First-principles data

1. delafossite YCuO₂ [R-3m, rhombohedral], -1% uniaxial strain along [11-20]: HSE06 hybrid DFT calculated band gap 3.89 eV [observed: unstrained YCuO2 (phase not stated): optical gap 3.5 eV]
2. monoclinic zirconia: HSEsol calculated band gap 5.23 eV [observed: band gap 5.5 eV]
3. monoclinic Ho₃Si₃O₁₀F [P2₁/c, monoclinic]: r2SCAN meta-GGA (remark: 4f levels left out) calculated band gap 5.92 eV
4. Sc5Au4Ga [P4/mmm]: r2SCAN meta-GGA calculated band gap 0.00 eV
5. Na3Fe2O6 [C2]: HSE06 hybrid DFT calculated band gap 1.88 eV
6. tetragonal Pd₄Au₃Al [I4/mmm, tetragonal], on the lattice of Pd4Zn3Al: HSE06 hybrid DFT calculated band gap 0.00 eV
7. triclinic Ni₅Pt₆ [P1, triclinic]: HSE06 hybrid DFT calculated band gap 0.00 eV
8. hexagonal Hf₃Co₂Cu₃ [P-62m, hexagonal]: r2SCAN meta-GGA calculated band gap 0.00 eV